Computed values

DFT (r2SCAN) predicts that Cr2Pd4Au3 (C2/m) has a Cr 3d electron count per atom (filled states) of 4.9, an occupied Cr 3d band center relative to the Fermi level of -1.60 eV, a Pd 4d electron count per atom (filled states) of 9.4, an occupied Pd 4d band center relative to the Fermi level of -2.52 eV, an Au 5d electron count per atom (filled states) of 9.7 and an occupied Au 5d band center relative to the Fermi level of -4.47 eV.
DFT (r2SCAN) predicts that Ca1 Cs1 O9 P3 (Pnma, #62) (temperature: 300 K) has a phonon frequency at 50% of cumulative κ_lat (grain size 100 nm) of 39 1/cm.
DFT (r2SCAN) predicts that YAl3O6 (C2/c) has an E_above_hull of 42 meV atom⁻¹, a cohesive energy of 6.64 eV/atom and a ρ_calc of 4.14 g/cm³.
hybrid DFT (HSE06) predicts that the (S(P)–P(In)) defect complex in indium phosphide (remark: at or just beyond a band edge in HSE06) has a charge-state transition level (+2/+1) referenced to the VBM of 0.00 eV and a charge-state transition level (+2/+1) under the CBM of 1.35 eV.
hybrid DFT (HSE06) predicts that Ce1 K2 O8 P2 (P2₁/c, #14) has a calculated VBM–CBM gap of 3.12 eV. When Ce1 K2 O8 P2 (P21/c) is measured, the band gap is 2.46 eV (optical absorption).
DFT (r2SCAN) predicts that Ba2 Cr1 O6 Ru1 (Fm3̄m, #225) has a highest magnetic moment on any atom of 2.24 μB, a saturation magnetic polarisation Js of 0.00 T and an energy of the lowest non-ferromagnetic order relative to the ferromagnetic state of -279.8 meV per magnetic atom.
DFT (r2SCAN) gives Cu1 Pd1 Sn4 (I4/mcm, #140) a width of the photon-energy range with hyperbolic dispersion of 0.00 eV and an absorptive part ε2 of the interband dielectric function averaged from 800 to 2500 nm of 74.
DFT (r2SCAN) predicts that Sr2Cu4AlGe3 (P-4m2) (remark: metallic, and in good metals electrons carry most of the heat) has a B/G of 1.73, a longitudinal sound velocity of 4.78 km/s, a vt of 2.73 km/s, a mean sound speed of 3.03 km/s, a Debye temperature TD of 342 K and a minimal lattice thermal conductivity (k_min) of 0.82 W m⁻¹ K⁻¹.